Simulation summary

HSE (33% exact exchange) defect energies in mass action predicts that SnS, doped with 10^20.4 cm⁻³ Tl, grown at 700 °C with anion share 1 and 10^−2.5 bar of hydrogen, annealed at 275 °C (remark: hydrogen from H2 or its compound with the anion, whichever gives it the lower chemical potential) has a log10 of the holes per cm³ of 20.38, a log10 of the compensating charge per cm³ of 18.7 and a supersaturation of 0.102 eV.
a learned potential, Reuss's bound at 300 K, on a structure that the potential relaxed and DFT didn't gives Hg3Tl4 (I-43d) a Reuss bulk modulus at 300 K by a learned potential of 26.5 GPa.
DFT (PBEsol) gives alpha-Tl a lowest optical phonon at the zone centre (negative if imaginary) of 32.83 cm⁻¹.
DFT (r2SCAN) predicts that TiFeCo (Imma) has a largest atomic moment of 2.56 μB, a magnetisation of 0.81 T and a size of the spin polarisation at Fermi level of 40 %.
DFT (PBEsol) predicts that SrGaSiH (P3m1) (remark: doubtful) has a mean distance to the nearest neighbour of 2.098 Å, a shortest distance from H to its first shell of neighbours of 1.757 Å and a longest distance from H to its first shell of neighbours of 1.757 Å.
DFT (PBEsol) gives Ga2BP3 (P3m1) (remark: doubtful) a mean electronic relative permittivity of 10.75 and a long-wavelength refractive index (mean over directions) of 3.278.
MACE-MPA-0 (machine-learned potential) predicts that In2Ga2P2SbAs (Pmm2) (3/3 SL) has a volume of 27 Å³/atom.
hybrid DFT (HSE06) gives KCuF3 (Pm-3m) a calculated least direct gap of 2.18 eV.
DFT (r2SCAN) gives NaAu2TaSe4 (P-42m) an energy of formation of -0.6 eV/atom.
DFT (PBE) predicts that VOs3 (Pm-3m) has a net moment of 0.0 μB/atom.
DFT (PBEsol) gives Y2ZnN2S (R-3m) a density of 4.74 g/cm³.
DFT (PBE) gives the (11-20) surface of MoP (P-6m2) (8.0 Å film) a work function of 4.5 eV.
AM05 gives TiMo (Pm-3m) a calculated band gap of 0.0 eV.
DFT (r2SCAN) gives Ba2SrTeO6 (C2/m) an electronic permittivity of 3.63, a lowest optical vibration at Γ of 45 cm⁻¹ and a highest vibration at Γ, with the longitudinal shift of 727 cm⁻¹.
PBEsol predicts that BN: monolayer hexagonal BN with 2 B and 2 O added, and 1 N removed, structure c89ad5 has an energy from the start of -3.08 eV.
hybrid DFT (HSE06) gives SnSb4Te7 (P-3m1) a calculated band gap of 0.4 eV.
PW91 gives zinc blende CdTe (F-43m) a mean electron mass of 0.06 m_e. Experiment gives CdTe (F-43m) an electron mass of 0.096 m_e (298 K, density-of-states).
the study of doping limits (r2SCAN+rVV10, against HSE06's band edges) predicts that ordered Ga0.8Al0.2As (I-4) has a n-type doping limit below the conduction-band bottom of -0.05 eV and a p-type doping limit above the valence-band top of -0.65 eV.
DFT (r2SCAN) predicts that ZrWN3 (Cmcm) has a calculated band gap of 0.0 eV.
DFT (PBEsol) predicts that hexagonal ZnSe (+2% biaxial strain parallel to (0001), zero out-of-plane strain) has an energy relative to the unstrained cell of 7.307 meV/atom and a mean in-plane stress, positive in tension of 2.845 GPa.
DFT (PBEsol) predicts that Pb4Te3Se (Pm-3m) has a bulk modulus of 47 GPa.
DFT (r2SCAN) predicts that CaSn2P2 (R-3m) has an energy of formation of -0.6 eV/atom.
DFT (r2SCAN) gives LiSr2Be(B2O5)(BO3) (P2_1/c) a mean electron mass of 0.57 m_e.
r2SCAN+U+rVV10 gives Ca4FeO5 (R-3m) an energy above competing phases of 22 meV/atom.
PW91 predicts that ordered Mg0.5Zn0.5O (P-4m2) (+0.8% isotropic strain within the (100) plane) has a calculated smallest direct gap of 1.911 eV. Measurements on Mg0.5Zn0.5O (alloy, P63mc) find a band gap of 4.5 eV (film).
r2SCAN+rVV10 gives Ca7Zn4Ga4 (Imm2) a spin polarisation of the current, negative for the minority spin of 0.0 %, a root-mean-square Fermi velocity of 4.84 10⁵ m/s, a lowest plasma frequency of any direction of 1.12 eV, a resistivity times mean free path of 19.5 10⁻¹⁶ Ω m², a resistivity times mean free path, along the best axis of 11.9 10⁻¹⁶ Ω m² and a resistivity times mean free path, along the worst axis of 137.4 10⁻¹⁶ Ω m².
DFT (r2SCAN) predicts that 3R-Ta2CS2 (R-3m) has an energy of formation of -1.1 eV/atom.
DFT (r2SCAN) predicts that KEuO2 (R-3m) has a calculated least direct gap of 0.57 eV.
WC gives WP (I41md) a density of states within about 0.2 eV of the Fermi level of 0.529 states/eV per atom and a mean Fermi velocity of 4.815 10⁵ m/s.
DFT (PBEsol) gives Li2MgPb (F-43m) a phonon-limited resistivity at 300 K along the best direction of 47.31 μΩ cm, a ratio of the highest to the lowest resistivity by direction of 1.00, a phonon-limited resistivity at 77 K by Ziman's formula of 8.39 μΩ cm, a rise of the phonon-limited resistivity with temperature at 300 K of 0.36 % per K, a Drude lifetime of the electrons at 300 K of 21.6 fs and a plasma energy in PBEsol of 2.19 eV.
PBEsol+DMFT at 600 K with J = 0.1 eV and a fixed double counting gives Cs2Ti2Sb2O (C2/m) (j: 0.1, double counting: fixed, kelvin: 600) a magnetic ions' share of the states at the poorer edge of the gap by DMFT, taken as 0 if there is no gap or a wide band sets it of 0.0 %.
r2SCAN+rVV10 predicts that BaMgH2F2 (Cmc2_1) has a density of 4.17 g/cm³, an energy above competing phases of 27 meV/atom and a cohesive energy of 4.03 eV/atom.